compound & space group & case & theory & result & experiment \\
\hline
Ga$_{3}$Al$_{7}$Se$_{15}$ & Cm & - & DFT (r2SCAN) & theoretical least direct gap 2.63 eV & - \\
Na$_{2}$CeGeTe$_{4}$ & P2/m & - & hybrid DFT (HSE06) & theoretical least direct gap 0.84 eV; theoretical band gap with spin-orbit coupling 0.67 eV; theoretical least direct gap with spin-orbit coupling 0.70 eV & - \\
YMnO$_{2}$(BO$_{3}$) & C2/m & - & r²SCAN+U & theoretical least direct gap 2.67 eV & - \\
AgNiF3 & R-3 & - & r²SCAN+U & theoretical least direct gap 2.03 eV & - \\
CaBiFeO5 & P21/c & - & r²SCAN+U & theoretical least direct gap 1.29 eV; theoretical band gap with spin-orbit coupling 1.27 eV & - \\
Al$_{2}$VTe$_{4}$ & R-3m & - & r²SCAN+rVV10 & theoretical least direct gap 0.77 eV & - \\
wurtzite-derived Mg2SbN3 & Cmc21 & - & hybrid DFT (HSE06) & theoretical least direct gap 2.77 eV; density 4.38 g/cm³; energy above competing phases 43 meV/atom & - \\
PbBiO2Cl & Cmcm & on the r2SCAN structure & HSE06 with spin-orbit coupling & theoretical least direct gap 2.92 eV & optical gap 2.45 eV (at an unstated temperature, by diffuse reflectance, on a powder) \\